Reported measurements

[experimental] GdH3 (LaF3 type (tysonite), P63/mmc, 8 atoms per cell): unit cell volume = 80.85 Å³
[experimental] LiCu2Si (Fm-3m, 16 atoms per cell, diffraction): unit cell volume = 192.7 Å³
[experimental] H12RuSN4Cl2O2 (Pnma, 88 atoms per cell, 90 K, diffraction): unit cell volume = 930.2 Å³
[experimental] MgCr2O4 (picrochromite, spinel, Fd-3m, 56 atoms per cell, 299 K, X-ray diffraction): unit cell volume = 578.6 Å³
[experimental] PrN (B1, Fm-3m, Z = 4): unit cell volume = 137.6 Å³
[experimental] Fe3O4 (magnetite (spinel), Fd-3m, Z = 8): unit cell volume = 592.1 Å³
[experimental] Cd12Ge17B8O58 (P-4, Z = 1, 293 K, diffraction): unit cell volume = 1047 Å³
[experimental] C9H6O2 (P-1, Z = 2, 293 K, diffraction): unit cell volume = 361.8 Å³
[experimental] CuAlSe2 (chalcopyrite, I-42d, Z = 4): unit cell volume = 342.6 Å³
[experimental] Pu (fcc, Fm-3m, 4 atoms per cell): unit cell volume = 99.9 Å³
[experimental] Cs2NaYF6 (Fm-3m, 40 atoms per cell, powder, diffraction): unit cell volume = 747.4 Å³
[experimental] TaTe4 (P4/mcc, 10 atoms per cell, powder X-ray diffraction): unit cell volume = 288.6 Å³
[experimental] C3H3O4N2F2 (P21/c, 56 atoms per cell, 293 K, diffraction): unit cell volume = 588.2 Å³
[experimental] SrSmCuS3 (Pnma, Z = 4, 298 K, diffraction): unit cell volume = 537.6 Å³
[experimental] LiZnP (antifluorite type, F-43m, Z = 4): unit cell volume = 193.1 Å³
[experimental] H3CSO4F3 (P21/c, Z = 4, diffraction): unit cell volume = 570.9 Å³
[experimental] LaAuSb (YPtAs-type hexagonal, P63/mmc, Z = 4, 298 K, synchrotron powder XRD): unit cell volume = 313.6 Å³
[experimental] C7H8CuIN2O2 (P-1, Z = 2, 296 K, diffraction): unit cell volume = 479.2 Å³
[experimental] LaH2 (Fm-3m, 12 atoms per cell, X-ray powder camera): unit cell volume = 182.2 Å³
[experimental] C5H3NO2S (P21/c, Z = 4, 293 K, diffraction): unit cell volume = 565.6 Å³
[experimental] KMgF3 (cubic perovskite, Pm-3m, 5 atoms per cell): unit cell volume = 64.38 Å³
[experimental] Sr3ZnPtO6 (R-3c, hexagonal axes, 66 atoms per cell, single crystal, 293 K, single-crystal diffraction): unit cell volume = 901.2 Å³
[experimental] Cr3Rh (A15, Pm-3n, Z = 2): unit cell volume = 102 Å³
[experimental] MgSc (Pm-3m, 2 atoms per cell, experiment quoted from Pearson's Handbook): unit cell volume = 46.54 Å³
[experimental] SiO2 (P41212, 12 atoms per cell, diffraction): unit cell volume = 170.5 Å³
[experimental] LiNbS2 (P63/mmc, 8 atoms per cell, diffraction): unit cell volume = 124 Å³
[experimental] VCdCuO4 (Cmcm, 28 atoms per cell, diffraction): unit cell volume = 356.1 Å³
[experimental] NaClO4 (F-43m, 24 atoms per cell, diffraction): unit cell volume = 381.1 Å³
[experimental] Zn3As2 (Pn-3m, 10 atoms per cell, diffraction): unit cell volume = 196.1 Å³
[experimental] YbZnSn (P63mc, 6 atoms per cell, diffraction): unit cell volume = 139.9 Å³
[experimental] HfV2 (Fd-3m, 24 atoms per cell, polycrystal, 295 K, powder X-ray diffraction): unit cell volume = 402.3 Å³
[experimental] AlH18C6N2Cl3 (Pnma, Z = 4, 203 K, diffraction): unit cell volume = 1245 Å³